formula; symmetry; theory; result; expt.
tetragonal Ba₃InSe₄Cl; #140; r2SCAN; ion-clamped dielectric constant 5.21; -
trigonal Li₂SnTe₂; #164; r2SCAN; ion-clamped dielectric constant 11.86; -
monoclinic Tl₂ZrCl₆; #14; r2SCAN; ion-clamped dielectric constant 3.80; -
rhombohedral Na₂S; #160; r2SCAN; ion-clamped dielectric constant 3.38; -
Rb2MgCl4; I4/mmm; r2SCAN; ion-clamped dielectric constant 2.51; -
beta-NbON; -; r2SCAN; "ion-clamped dielectric constant 9.40; minimum optical vibrational frequency 152 cm^-1; highest Γ-point phonon frequency including LO–TO splitting 809 cm^-1; highest principal index of refraction 3.23; max. principal BEC of Nb 7.51 e"; -
orthorhombic CsNbMoO₆; #74; HSE06; "ion-clamped dielectric constant 5.26; lowest zone-center optical phonon frequency -338 cm^-1; highest Γ-point phonon frequency including LO–TO splitting 935 cm^-1"; -
tetragonal Na₄Cu₂OTe₂; #139; r2SCAN; "ion-clamped dielectric constant 4.31; minimum optical vibrational frequency -111 cm^-1; highest Γ-point phonon frequency including LO–TO splitting 805 cm^-1"; -
orthorhombic Zn(OH)Br; #33; r2SCAN; ion-clamped dielectric constant 3.10; -
rhombohedral K₄Po₂Te; #166; r2SCAN; ion-clamped dielectric constant 4.88; -
TiGeO4; I-4m2; r2SCAN; "ion-clamped dielectric constant 4.87; lowest zone-center optical phonon frequency 194 cm^-1; highest Γ-point phonon frequency including LO–TO splitting 838 cm^-1"; -
trigonal Na₂CdSe₂; #156; r2SCAN; ion-clamped dielectric constant 5.33; -
rhombohedral KScTe₂; #166; r2SCAN; "ion-clamped dielectric constant 7.02; minimum optical vibrational frequency 93 cm^-1; highest Γ-point phonon frequency including LO–TO splitting 248 cm^-1; highest principal index of refraction 2.83; max. principal BEC of Sc 4.52 e"; -
celsian (BaAl₂Si₂O₈); -; r2SCAN; "ion-clamped dielectric constant 2.55; lowest zone-center optical phonon frequency 53 cm^-1; highest Γ-point phonon frequency including LO–TO splitting 1138 cm^-1"; -
cubic SrGeO₃; #221; r2SCAN; "ion-clamped dielectric constant 4.28; lowest zone-center optical phonon frequency 181 cm^-1; highest Γ-point phonon frequency including LO–TO splitting 745 cm^-1; average frequency of the IR-active modes 250 cm^-1"; -
orthorhombic KSc₂F₇; #65; r2SCAN; "ion-clamped dielectric constant 2.29; lowest zone-center optical phonon frequency 84 cm^-1; highest Γ-point phonon frequency including LO–TO splitting 651 cm^-1; average frequency of the IR-active modes 134 cm^-1"; -
orthorhombic InIrSe; #31; PBE; "ion-clamped dielectric constant 26.80; lowest zone-center optical phonon frequency 63 cm^-1; highest Γ-point phonon frequency including LO–TO splitting 249 cm^-1; average In BEC 3.15 e; highest principal index of refraction 5.78"; -
Dion–Jacobson CsBa₂Nb₃O₁₀; -; r2SCAN; "ion-clamped dielectric constant 4.40; minimum optical vibrational frequency 44 cm^-1; highest Γ-point phonon frequency including LO–TO splitting 951 cm^-1"; -
monoclinic LaSbO₃; #14; r2SCAN; "ion-clamped dielectric constant 4.13; lowest zone-center optical phonon frequency 45 cm^-1; highest Γ-point phonon frequency including LO–TO splitting 786 cm^-1; average frequency of the IR-active modes 123 cm^-1"; -
tetragonal Ca(SCN)₂; #115; r2SCAN; "ion-clamped dielectric constant 3.33; lowest zone-center optical phonon frequency 106 cm^-1; highest Γ-point phonon frequency including LO–TO splitting 2117 cm^-1"; -
orthorhombic LaTaO₄; #36; r2SCAN; "ion-clamped dielectric constant 4.69; lowest zone-center optical phonon frequency 53 cm^-1; highest Γ-point phonon frequency including LO–TO splitting 851 cm^-1; average frequency of the IR-active modes 120 cm^-1"; LaTaO4 (monoclinic P21/c): electronic permittivity 4.63 (ceramic, 300 K, infrared reflectivity fit)
cubic K₄SrU₃O₁₂; #229; r2SCAN; ion-clamped dielectric constant 4.06; -
trigonal AlVO₄; #152; r2SCAN; "ion-clamped dielectric constant 2.92; lowest zone-center optical phonon frequency 29 cm^-1; highest Γ-point phonon frequency including LO–TO splitting 1052 cm^-1"; -
monoclinic KScCr₂O₈; #12; r2SCAN; "ion-clamped dielectric constant 3.27; minimum optical vibrational frequency 61 cm^-1; highest Γ-point phonon frequency including LO–TO splitting 1046 cm^-1; highest principal index of refraction 1.89; max. principal BEC of Sc 5.95 e"; -